| formula | space group | system | method | remark | formation enthalpy [eV atom⁻¹] | experimental value |
|---|---|---|---|---|---|---|
| orthorhombic ScInSi2O7 | Imma | - | vdW-DF | doubtful: it includes the strain energy of another functional's geometry | -2.7 | - |
| tetragonal YNb2Al4 intermetallic | I4/mmm | - | MACE-MPA-0 (machine-learned potential) | - | -0.4 | - |
| orthorhombic potassium antimonide (KSb) | P2_12_12_1 | - | r²SCAN+rVV10 | - | -0.6 | KSb (P21/c): formation enthalpy = -83 kJ/mol, or -0.43 eV/atom (298 K, thermochemical tables) |
| Ag3CuS2 | I41/amd | - | RPBE | - | 0.0 | - |
| rhombohedral zirconium dibromide (ZrBr2) | R3m | - | r²SCAN+rVV10 | - | -1.5 | ZrBr2 (phase not stated): formation enthalpy = -96.7 kcal/mol (298 K) |
| orthorhombic molybdenum rhenium hydride (Mo2Re2H3) | Pbam | - | DFT-r2SCAN | - | 0.1 | - |
| tetragonal lanthanum magnesium rhodium antimonide (La2MgRh4Sb3) | P-4m2 | - | DFT-r2SCAN | - | -0.9 | - |
| orthorhombic lanthanum yttrium rhodium germanide (LaYRhGe) | Amm2 | - | PET-MAD-S 1.6 (machine-learned potential) | - | -0.9 | - |
| trigonal rubidium indium bromide (RbInBr3) | P-3 | - | r²SCAN+rVV10 | - | -1.4 | - |
| tetragonal CuAgCd10 intermetallic | P4/mmm | superlattice with a 1 + 1 repeat | DFT-r2SCAN | - | 0.0 | - |
| scheelite-type SrMoO4 | I41/a | - | DFT-HSE06 | doubtful: it includes the strain energy of another functional's geometry | -2.6 | formation enthalpy = -370 kcal/mol (298 K) |
| rock-salt manganese monoxide | Fm-3m | - | BEEF-vdW, with its ensemble's spread | - | -1.5 | formation enthalpy = -385.1 kJ/mol (cubic, 298 K) |
| tetragonal Y2RuGa intermetallic | P4/mmm | - | DFT-r2SCAN | - | -0.5 | - |
| Ag2SiTe2Se | Cmc21 | - | DFT-r2SCAN | - | -0.2 | - |
| monoclinic Ba2Ca3Pt2 intermetallic | C2/m | - | DFT-r2SCAN | - | -0.6 | - |
| monoclinic HfZn3AlGa2 intermetallic | C2/m | ordered, space group C2/m, 33% unlike pairs | r²SCAN+SOC | doubtful: it includes the strain energy of another functional's geometry | -0.2 | - |